Cd3SiO5 (P-43m)
functional: HSE06 hybrid DFT
theoretical electronic band gap: 1.66 eV

gallium aluminum antimonide GaAlSb2 (R-3m)
functional: r2SCAN meta-GGA
theoretical electronic band gap: 0.00 eV

Os-Al compound OsAl2 (I4/mmm), +0.5% (110) biaxial strain
functional: GW (G₀W₀@PBEsol)
theoretical electronic band gap: 0.89 eV

LuSiNS2 (P21)
functional: HSE06 hybrid DFT
theoretical electronic band gap: 1.35 eV

lead iodide PbI2 (P63mc), 2D sheet, layer count 2
functional: RPBE+D3
theoretical electronic band gap: 2.61 eV
experimental value: bulk PbI2 (4-layer polytype, P63mc): band gap 2.56 eV (4.2 K)

silver tin fluoride AgSnF8 (C2/m)
functional: DFT (PBE)
theoretical electronic band gap: 0.10 eV

NaHoTi2O6 (Pmn21)
functional: HSE06 hybrid DFT
remark: 4f levels left out
theoretical electronic band gap: 4.08 eV

CaFeO3 (Pnma)
functional: r²SCAN+rVV10
theoretical electronic band gap: 0.00 eV